[r2SCAN] ordered W0.5Mo0.5Cr2 (F-43m, no. 216): reflectance at 450 nm = 61 %, reflectance at 550 nm = 62 %, reflectance at 633 nm = 62 %, reflectance at 650 nm = 61 %
[r2SCAN] MnAu7 (I4/mmm): CIELAB lightness = 82, a* = 6, CIELAB b* = 10, chroma (C*_ab) = 12
[MACE-MPA-0 (machine-learned potential)] Sn5Ge2Pb3 (R3m, no. 160): G_VRH = 8.99 GPa, Young's modulus E in the Hill approximation = 24.78 GPa, elastic stiffness coefficient c11 = 45.43 GPa, elastic stiffness coefficient c12 = 27.93 GPa, elastic stiffness coefficient c13 = 26.16 GPa, elastic stiffness coefficient c33 = 54.73 GPa
[r2SCAN] V7S8 (P-1, no. 2): √⟨u²⟩ per Cartesian component for V at 298 K = 0.075 Å, √⟨u²⟩ per Cartesian component for S at 298 K = 0.073 Å
[PBEsol] Ba3InO (Pm-3m, no. 221): min. optical phonon freq. at Γ (imag. as negative) = 36.94 cm-1
[HSE06 with spin–orbit coupling] In2GaAs3 (I-4m2, no. 119), holes: thermopower at 900 K for a doping level of 1e+18 cm⁻³ = 106 uV/K, thermopower at 900 K for a doping level of 1e+19 cm⁻³ = 406 uV/K, thermopower at 900 K for a doping level of 1e+20 cm⁻³ = 235 uV/K, thermopower at 900 K for a doping level of 1e+21 cm⁻³ = 101 uV/K
[r2SCAN] Sr3In2GeSi (Imm2, no. 44): E_form = -0.57 eV/atom
[r2SCAN] Rh3CuIn2 (P4/mmm, no. 123): worst-axis ρ_0λ = 18.7 ×10⁻¹⁶ Ω m²
[r2SCAN with HSE06 band edges] monoclinic Ga2S3, Mg replacing Ga, 4a (0, 0.07, 0), allowed μ_i giving the lowest defect ΔH_f (remark: further charges may be stable): defect formation enthalpy with the Fermi energy at midgap = 0.40 eV
[r2SCAN] Sr2RhO4 (I4/mmm, no. 139): current spin polarization = -61 %
[r2SCAN+rVV10] antiperovskite Li3OBr (Pm-3m, no. 221): crystallographic density D_x = 3.18 g/cc, energy above the convex hull of competing phases = 34 meV/atom, cohesive energy of the solid = 3.70 eV/atom
[r2SCAN] Ho2O2(CN2) (P-3m1, no. 164): vib. free energy (50 K) = 84 meV/atom, vib. free energy (100 K) = 83 meV/atom, vib. free energy (200 K) = 73 meV/atom, vib. free energy (298 K) = 57 meV/atom, vib. free energy (600 K) = -29 meV/atom, vib. free energy (1000 K) = -195 meV/atom
[r2SCAN+rVV10 shifted to the HSE06 gap] CsSbH2Br8 (P-1, no. 2): refractive index n at 47° from [100] (λ = 589 nm) = 1.98, 589 nm refractive index for polarization 27° off the c-axis = 2.05, real part of the refractive index at 589 nm with the electric field 37° off the b axis = 2.19
[r2SCAN] VFe2Pt3 (P4/mmm, no. 123): computed E_g = 0.00 eV
[r2SCAN+rVV10] K2NpS3 (C2/m, no. 12): conduction-band density-of-states effective mass = 15 m0, conduction band effective density of states N_c at 300 K = 1.4e+21 per cm³, energy difference from the first conduction band to the next with the same spin = 0.01 eV, hole effective mass m_p* = 15 m0, valence-band density-of-states effective mass = 12 m0, effective density of states in the valence band at 300 K = 1.1e+21 per cm³
[r2SCAN] YbRh6P4 (P-6, no. 174): magnetic moment = 0.00 μB/atom
[r2SCAN] tetragonal Mn3Ge (I4/mmm): site-resolved magnetic moment (Ge) = -0.08 μB
[r2SCAN] Nb2VSi2 (P4/mbm, no. 127): single-crystal elastic constant C11 = 350 GPa, single-crystal elastic constant C12 = 99.5 GPa, single-crystal elastic constant C13 = 133 GPa, single-crystal elastic constant C33 = 316 GPa, single-crystal elastic constant C44 = 158 GPa, single-crystal elastic constant C66 = 134 GPa
[r2SCAN] Y3AsS2 (Immm): zz component of the As electric-field-gradient tensor in its principal axis system = -1.18 ×10²¹ V/m², electric field gradient asymmetry η at the arsenic nucleus = 0.31, As quadrupolar coupling constant C_Q (absolute value) = 8.90 MHz, As NQR frequency ν_NQR (highest line) = 4.52 MHz, zz component of the S electric-field-gradient tensor in its principal axis system = 0.33 ×10²¹ V/m², electric field gradient asymmetry η at the sulfur nucleus = 0.82
[r2SCAN+rVV10] BaIn2Se4 (I422, no. 97), at a temperature of 600 K: 50% thermal conductivity accumulation frequency = 37 cm-1, 90% thermal conductivity accumulation frequency = 86 cm-1
[r2SCAN] In2USnO8 (Cmmm, no. 65): electron effective mass m* = 36.00 m0
[r2SCAN] Ca2NiCuGa (Imm2, no. 44): ε_2 at 0.5 eV excluding the intraband (Drude) term = 56, ε_2 at 0.75 eV excluding the intraband (Drude) term = 43, ε_2 at 1 eV excluding the intraband (Drude) term = 22, ε_2 at 1.25 eV excluding the intraband (Drude) term = 18, ε_2 at 1.5 eV excluding the intraband (Drude) term = 16, ε_2 at 2 eV excluding the intraband (Drude) term = 13
[r2SCAN] Ag2O3 (Fdd2, no. 43), biaxially strained by -2% in the (100) plane: mean atomic volume = 12.2 A^3/atom; vs experiment: unstrained Ag2O3 (Fdd2): volume 12.36 Å³/atom (diffraction)
[r2SCAN] Hf6CrRu5 (Immm, no. 71): μ_0M_s = 0.10 T, Fermi-level spin polarization = -59 %
[r2SCAN+rVV10] Ni2Si(100) covered by Ru(0001): interfacial work of separation = 4.35 J/m2, effective work of adhesion min(W_sep, 2γ_metal) = 4.35 J/m2, contact angle = 70 °, separation between the metal and substrate slabs = 1.84 Å
[r2SCAN] Na3Mg2TcO6 (C2/m, no. 12): avg. spin mag. moment per Tc (own + induced) = 2 μB
[r2SCAN+U] ZnFe(CO3)2 (P-1, no. 2): single-crystal elastic constant C44 = 44.5 GPa, single-crystal elastic constant C55 = 39.5 GPa, single-crystal elastic constant C66 = 49.0 GPa, single-crystal elastic constant C14 = -17.2 GPa, single-crystal elastic constant C15 = -3.3 GPa, single-crystal elastic constant C16 = -1.8 GPa
[r2SCAN] Zr2Pd2InBi (I-42d, no. 122): distance to the convex hull = 0.0 meV/atom, cohesive energy of the solid = 4.74 eV/atom, crystallographic density D_x = 9.02 g/cc, E_form (SOC) = -0.679 eV/atom
[r2SCAN] AgAlSe2(11-20) slab (R-3m, no. 166), 5.6 Å thin film: average nearest-neighbor distance = 2.432 Å, distance between the top and bottom atomic planes of the slab = 3.981 Å, shortest interatomic contact = 2.395 Å
[r2SCAN+rVV10 with HSE06 band edges] cubic LaRu2(100)/orthorhombic Gd3NbO7(010) interface (remark: this method failed a lab check: a barrier's change between two metals on one substrate; 4f levels left out): Schottky barrier Φ_n = 0.336 eV, Schottky barrier Φ_p = 3.92 eV
[r2SCAN] V3Ru2 (P4/mmm, no. 123): bulk modulus K = 247 GPa
[SCAN] K2BaIrO4 (I-4m2, no. 119): magnetic moment = 0.00 μB/atom